Calculated properties

| formula | space group | system | method | remark | result | observed |
|---|---|---|---|---|---|---|
| Dy2O2S (dysprosium oxysulfide) | P-3m1 | - | r2SCANh | - | electronic part of the relative permittivity (ε_el) 4.60; frequency of the lowest Γ-point optical mode 109 cm^-1; maximum zone-center phonon frequency with LO-TO splitting 569 cm^-1 | - |
| SiO2 (silicon(IV) oxide) | R-3 | - | r2SCAN meta-GGA | - | Pugh ratio (K/G) 0.88; P-wave velocity V_P 3.96 km s⁻¹; sound velocity v_T (shear mode) 2.66 km s⁻¹; average sound speed v_avg 2.91 km s⁻¹; Debye temp. 331 K; lower limit of lattice thermal conductivity 0.76 W/m-K | SiO2 (C2/c): mean speed of sound = 5.042 km/s (measured elastic constants); SiO2 (amorphous): longitudinal speed of sound = 5.95 km/s, transverse speed of sound = 3.76 km/s; SiO2 (α-quartz, P3121): Debye temperature = 558 K (low-temperature limit) |
| Sr2Ag4Al3 | Fmmm | - | r2SCAN meta-GGA | - | Sr 4d projected DOS at the Fermi level (states/eV per Sr atom) 0.63; Ag 4d projected DOS at the Fermi level (states/eV per Ag atom) 0.048; Al 3p projected DOS at the Fermi level (states/eV per Al atom) 0.45 | - |
| scheelite-type silver(I) periodate | - | - | r2SCAN shifted to the HSE06 gap | - | long-wavelength index of refraction 2.18; electronic part of the relative permittivity (ε_el) 4.75; index of refraction at 589 nm 2.43; double refraction at long wavelengths 0.043; birefringence Δn at 589 nm 0.076; E_onset (direct absorption, α = 1/μm) 2.13 eV | - |
| Ba2Zn7F18 | P-1 | at a temperature of 300 K | r2SCAN meta-GGA | - | lattice thermal conductivity κ_L of an individual 100 nm crystallite along the a axis 1.5 W/m-K; lattice thermal conductivity along the b axis within a single 100 nm grain 1.6 W/m-K; grain-interior phonon thermal conductivity parallel to c at 100 nm grain size 1.6 W/m-K | - |
| PdSeO4 (palladium(II) selenate) | C2/c | - | r2SCAN meta-GGA | - | mass-specific isochoric heat capacity at 298 K 0.437 J/(g K) | - |
| NiCuAl2 | R3m | - | SOGGA | doubtful: it includes the strain energy of another functional's geometry | formation energy per atom -0.1 eV atom⁻¹ | - |
| Bi2SSeTe | P21/m | - | r2SCAN-L | doubtful: it includes the strain energy of another functional's geometry | formation energy per atom -0.4 eV atom⁻¹ | - |
| V2Ru2CoPt3 | Fmmm | - | DFT (PBEsol) | - | polycrystalline transverse sound velocity 3.469 km s⁻¹; θ_D from elastic constants 483.4 K | - |
| NbSeCl3 | P2/c | holes | r2SCAN with spin–orbit coupling | The undoped crystal's own electrons and holes change the coefficient by 10 μV/K or more up to 10¹⁹ per cm³ at 900 K, and the second set's often at heavier doping and lower temperature too. Those values hang on the gap, and on giving electrons and holes the same relaxation time. r2SCAN usually makes a gap too narrow. HSE06 gives these bands a gap of 1.81 eV | thermoelectric power at 300 K and a carrier density of 1e+18 cm⁻³ 579 uV/K; thermoelectric power at 300 K and a carrier density of 1e+19 cm⁻³ 382 uV/K; thermoelectric power at 300 K and a carrier density of 1e+20 cm⁻³ 195 uV/K; thermoelectric power at 300 K and a carrier density of 1e+21 cm⁻³ 61 uV/K | - |
| I-42d CuAlS2(110) deposited on C2/c SrSiO3(11-1) | - | - | r2SCAN+rVV10 | - | interfacial work of separation 0.86 J m-2; minimum interfacial distance 1.75 Å; interface dipole barrier 0.59 eV | - |
| MgAl5 | P-62m | fixed MgGa5 cell | r2SCAN meta-GGA | doubtful | density of states within about 0.2 eV of the Fermi energy 0.412 states/eV per atom | - |
| KCdRuCl6 | P312 | recoil-free γ-ray resonance absorption by ruthenium-99 | r2SCAN+rVV10 | - | δ(Ru) relative to metallic Ru -0.64 mm/s; e²qQ for Ru 1.44 mm/s; EFG V_zz (Ru) 18.6 ×10²¹ V/m²; electric field gradient asymmetry η at the ruthenium nucleus 0.05 | - |
| Na2LiAg2AuC6 | C2 | - | DFT (PBEsol) | - | formation energy per atom 0.4 eV atom⁻¹ | - |
| C12H15N3O | P-1 | - | r2SCAN with spin–orbit coupling | - | energy separation of the spin-split valence bands 0.00 meV; spin-splitting parameter α of the valence band 0.00 eV Å; conduction-band spin splitting 0.00 meV; linear spin-splitting coefficient of the conduction band 0.00 eV Å | - |
| ZrNi12 | I4/mmm | - | r2SCAN meta-GGA | - | formation energy per atom -0.1 eV atom⁻¹ | - |